First-principles data

Formula & Space group & experimental value & Method & Result \\
\hline
Bi1 In2 Sr5 & I4/mcm & - & r2SCAN meta-GGA & on-site magnetic moment m_In 0.10 Bohr magnetons; on-site magnetic moment m_Bi 0.05 Bohr magnetons \\
bixbyite Al2O3 & Ia-3 & Al2O3 (R-3c): band gap 8.8 eV & DD-RSH-CAM & calculated bandgap 9.33 eV \\